{"compound": "CuSbSe3", "space_group": "Cmc21", "method": "hybrid DFT (HSE06)", "theoretical bandgap energy [eV]": 0.00}
{"compound": "LiBH4·H2O", "space_group": "P21/c", "method": "hybrid DFT (HSE06)", "theoretical bandgap energy [eV]": 7.96}
{"compound": "Mg3CdS3Se", "space_group": "Cm", "method": "DFT (LDA)", "theoretical bandgap energy [eV]": 2.09}
{"compound": "TaHTeSe", "space_group": "R3m", "method": "hybrid DFT (HSE06)", "theoretical bandgap energy [eV]": 1.91}
{"compound": "NbTaCuS4", "space_group": "P3m1", "method": "r2SCAN+rVV10", "theoretical bandgap energy [eV]": 0.00}
{"compound": "HgBiSbS4", "space_group": "C2/m", "method": "r2SCAN+rVV10", "theoretical bandgap energy [eV]": 1.24}
{"compound": "Ru5Mg2SiB2", "space_group": "P4/mbm", "method": "DFT (r2SCAN)", "theoretical bandgap energy [eV]": 0.00}
{"compound": "BeAgF3", "space_group": "C2/c", "method": "hybrid DFT (HSE06)", "theoretical bandgap energy [eV]": 4.24}
{"compound": "AlRh2Nb2Sb", "space_group": "I-42d", "system": "at the lattice parameters of Nb2Rh2InSb", "method": "DFT (LDA)", "theoretical bandgap energy [eV]": 0.16}
{"compound": "Ti4MgO9", "space_group": "P-1", "method": "hybrid DFT (HSE06)", "theoretical bandgap energy [eV]": 4.01}
{"compound": "MnGe", "space_group": "P63/mmc", "measured": "MnGe (P213): band gap 0 eV (a metal, no gap)", "method": "DFT (r2SCAN)", "theoretical bandgap energy [eV]": 0.00}
{"compound": "B7N2P3As2", "space_group": "R3m", "method": "hybrid DFT (HSE06)", "theoretical bandgap energy [eV]": 1.00}
{"compound": "NaGe3P3", "space_group": "Pmc21", "measured": "optical gap 2.06 eV (at an unstated temperature, by diffuse reflectance)", "method": "DFT (r2SCAN)", "theoretical bandgap energy [eV]": 1.39}
{"compound": "NaH3Se2O6", "space_group": "Pc", "measured": "NaH3Se2O6 (P21/c): optical gap 4.9 eV (single crystal, 298 K, approximate value, optical absorption edge)", "method": "hybrid DFT (HSE06)", "theoretical bandgap energy [eV]": 5.31}
{"compound": "TlNpSn2Cl8", "space_group": "P-1", "method": "r2SCAN+rVV10", "theoretical bandgap energy [eV]": 1.86}
{"compound": "C22H22N2O6", "space_group": "P-1", "method": "hybrid DFT (HSE06)", "theoretical bandgap energy [eV]": 4.79}